* Hg3GeF6 (R-3): rev-vdW-DF2 calculated band gap 2.17 eV
* K2Ti6O12S (C2/m): r2SCAN+rVV10 calculated band gap 1.45 eV
* monoclinic Hf3BaS6 (C2/m, monoclinic): GGA-PBEsol calculated band gap 0.00 eV
* gamma-CuI (F-43m, cubic): HSE calculated band gap 2.67 eV; vs experiment: band gap = 2.95 eV (sphalerite, 298 K, direct)
* AlOI (Pmmn): HSE calculated band gap 3.11 eV
* BaP2O6 (P212121): DD-RSH-CAM with spin-orbit coupling calculated band gap 10.05 eV
* trigonal In6PAs5 (P3m1, trigonal): HSE calculated band gap 0.50 eV
* tetragonal CdBiO2Cl (I4mm, tetragonal): HSE calculated band gap 2.47 eV
* cubic InB3N4 (P-43m, cubic): HSE calculated band gap 4.66 eV
* cotunnite-type TaON: HSE calculated band gap 3.24 eV; vs experiment: TaON (P21/c): band gap = 2.5 eV
* tetragonal HgK2GeS4 (I-42m, tetragonal): HSEsol calculated band gap 3.28 eV
* rhombohedral YKS2 (R-3m, rhombohedral), (0001)-plane biaxial strain: -1.5%: HSE06@PBE calculated band gap 3.24 eV; vs experiment: YKS2 (R-3m): band gap = 4.01 eV (doped, band edge in photoluminescence excitation)
* HfPt2Se6 (P-3m1), +0.5% uniaxial strain along [1-100]: DFT-LDA calculated band gap 0.00 eV
* tetragonal ordered Cd0.5Zn0.5Se (P-4m2, tetragonal), start: r²SCAN: GW (G0W0@r2SCAN) calculated band gap 2.12 eV; vs experiment: Cd0.5Zn0.5Se (alloy, F-43m): band gap = 2.1 eV (experimental value quoted from Adachi's 2009 compilation)
* cubic HgCa3N (Pm-3m, cubic): r²SCAN calculated band gap 0.00 eV
* orthorhombic PdCa2O3 (Immm, orthorhombic): DFT-LDA (remark: doubtful: the gap is so narrow that the bands may be crossed or inverted) calculated band gap 0.11 eV